Table 3. Ionization potential of some elements
Element	IE (eV)
rhenium	7.83
thorium	6.31